## Nb5GaGe2 (space group I4/mcm)
r²SCAN results
permittivity at 633 nm (ε1): 3.4
permittivity at 633 nm (ε2): 24

## SnAl₄O₇ (space group Pmn2₁)
r²SCAN results
shear modulus: 37 GPa
Young's modulus: 91 GPa

## YBiSe3 (space group R3m)
r2SCAN+rVV10 results
remark: without LO-TO splitting
highest zone-center phonon frequency: 211 cm⁻¹

## Sr2Pd3AuAl4 (space group P-4m2)
r²SCAN results
states at the Fermi level per eV per atom of its element (Sr 4d): 0.56
states at the Fermi level per eV per atom of its element (Pd 4d): 0.21
states at the Fermi level per eV per atom of its element (Au 5d): 0.10
states at the Fermi level per eV per atom of its element (Al 3p): 0.63

## AgPt₄Sr₂Ge₃ (space group P4̄m2)
r²SCAN results
interband ε2 (0.5 eV): 69
interband ε2 (0.75 eV): 39
interband ε2 (1 eV): 28
interband ε2 (1.25 eV): 18
interband ε2 (1.5 eV): 17
interband ε2 (2 eV): 10

## ordered Al₀.₅Ga₀.₅N (space group R3m), (0001)-plane biaxial strain: -0.8%
GGA-PBEsol results
lowest optical phonon at the zone centre (negative if imaginary): 112.1 cm⁻¹
mean electronic relative permittivity: 5.184
long-wavelength refractive index (mean over directions): 2.277
birefringence (extraordinary less ordinary index): 0.005
experimental value: Al0.5Ga0.5N (alloy, P63mc): electronic permittivity = 4.4 (film, in the basal plane, infrared ellipsometry)

## GaCo₂Fe₈ (space group R3m)
r²SCAN results
largest atomic moment: 2.99 μB
magnetisation: 2.25 T
size of the spin polarisation at Fermi level: 23 %
lead of parallel spins over the best other order: 39 meV per magnetic atom

## BaBiO₅N (space group Cm), (010) face
r²SCAN results
remark: perhaps lowered by a distortion
surface energy: 1.1 J/m²

## amorphous Co63Fe19B18
r²SCAN results
remark: a learned potential made the glass
harmonic heat capacity (500 K): 0.475 J/(g K)
harmonic heat capacity (600 K): 0.483 J/(g K)

## Ta2RhPt (space group Cmmm)
r²SCAN results
resistivity times mean free path along worst axis: 7.63 ×10⁻¹⁶ Ω m²

## AuYS₂ (space group P6₃/mmc)
r2SCAN+rVV10 results
mean electron effective mass: 0.58 electron masses

## CdRb₂Ge (space group Cmcm), Ge-site Sb, 1 in every 8 substituted
DFT-LDA results
remark: doubtful: it includes the strain energy of another functional's geometry
substitution energy: -0.9 eV

## InIrNi₂B (space group P4/mmm)
r²SCAN results
electrons per atom (filled shells, Ni 3d): 8.9
band centre from the Fermi level (filled shells, Ni 3d): -2.13 eV
electrons per atom (filled shells, Ir 5d): 8.0
band centre from the Fermi level (filled shells, Ir 5d): -3.65 eV
electrons per atom (filled shells, In 5s): 1.1
band centre from the Fermi level (filled shells, In 5s): -7.06 eV

## NaNpO₅C (space group Pmn2₁)
r²SCAN results
nearest neighbours (C–O): 1.27 Å
nearest neighbours (Np–O): 1.82 Å
nearest neighbours (Na–O): 2.35 Å

## PtSeO₃ (space group P2₁/m)
r2SCAN+rVV10 results
elastic constant (C46): 6.4 GPa

## CsPCl₄ (space group C2/m)
r2SCAN+rVV10 shifted to the HSE06 gap results
onset of direct absorption at 1 per μm: 4.61 eV
theoretical onset above band gap: 0.14 eV
onset of direct absorption at 10 per μm: 4.67 eV
direct absorption at 589 nm: 0.00 per μm
efficiency of an ideal solar cell 0.5 μm thick by direct absorption: 0.0 %